DFT results

r²SCAN+rVV10 gives C<sub>10</sub>H<sub>6</sub>F<sub>4</sub>I<sub>2</sub>N<sub>2</sub>S in P-1 an energy above hull (E<sub>hull</sub>) of 338 meV per atom, an E<sub>coh</sub> per atom of 4.69 eV/atom, a density of 2.61 g/cc and a spin-orbit-corrected formation energy per atom of -0.283 eV/atom.
r²SCAN+rVV10 gives melt-quenched amorphous Se<sub>0.7</sub>Te<sub>0.25</sub>P<sub>0.05</sub> (remark: a learned potential made the glass) an ε<sub>s</sub> of 18.3.
r²SCAN+U+rVV10 gives MnPO<sub>3</sub>F·2H<sub>2</sub>O in P-1 a Mn RMS displacement per axis at 298 K of 0.102 Å, a H RMS displacement per axis at 298 K of 0.195 Å, a P RMS displacement per axis at 298 K of 0.094 Å, an O RMS displacement per axis at 298 K of 0.125 Å and a F RMS displacement per axis at 298 K of 0.138 Å.
r2SCAN meta-GGA gives Al3 Cu1 Pr1 in I4mm a R(450 nm) of 58 %, a R(550 nm) of 58 %, a R(633 nm) of 57 % and a R(650 nm) of 57 %.
TM predicts that Ag3 Au1 Ga2 Ti2 in P4mm (remark: doubtful: it includes the strain energy of another functional's geometry) has an E<sub>mix</sub> (ref. TiAu<sub>2</sub>Ga and TiAg<sub>2</sub>Ga, both P4/mmm) of -7.216 meV per atom.
r2SCAN meta-GGA gives Al5 Ni4 V1 in P4/mmm a modulus of rigidity of 87.2 GPa, an E of 220 GPa, a negative ratio of transverse to axial strain of 0.26, a density of 5.67 g/cc, a bulk modulus of 154 GPa and an A^U of 1.2.
Measurements on unstrained NbAs (I41md) find a band gap of 0 eV (metallic, no gap). r²SCAN+rVV10 gives NbAs in I41md (on the lattice of NbP) a computed band gap of 0.00 eV.
r²SCAN+SOC predicts that electrons in Bi2(CO3)3 in I213 has a Seebeck coefficient (1e+18 cm⁻³ doping, 300 K) of -644 uV/K, a Seebeck coefficient (1e+19 cm⁻³ doping, 300 K) of -446 uV/K, a Seebeck coefficient (1e+20 cm⁻³ doping, 300 K) of -250 uV/K and a Seebeck coefficient (1e+21 cm⁻³ doping, 300 K) of -76 uV/K.
HSE06 hybrid DFT gives TmMgSn in I4/mmm an a-axis electrical conductivity per relaxation time σ/τ of the undoped material at 300 K of 280 ×10¹⁸ per Ω m s, an a-axis electrical conductivity per relaxation time σ/τ of the undoped material at 600 K of 290 ×10¹⁸ per Ω m s, an a-axis electrical conductivity per relaxation time σ/τ of the undoped material at 900 K of 290 ×10¹⁸ per Ω m s, a ratio of c-axis electrical conductivity to relaxation time at 300 K without doping of 110 ×10¹⁸ per Ω m s, a ratio of c-axis electrical conductivity to relaxation time at 600 K without doping of 110 ×10¹⁸ per Ω m s and a ratio of c-axis electrical conductivity to relaxation time at 900 K without doping of 110 ×10¹⁸ per Ω m s.
r2SCAN meta-GGA gives In3 La3 Pb2 Rh1 in P-62m a R(450 nm) of 53 %, a R(550 nm) of 48 %, a R(633 nm) of 51 % and a R(650 nm) of 52 %.
r²SCAN+rVV10 predicts that the (001) face of Mg1 Sb2 in Immm has a surface energy per unit area of 0.48 J/m2.
r2SCAN meta-GGA gives stannite ZnAg₂GeS₄ a directionally averaged hole effective mass (harmonic mean) of 0.399 m₀.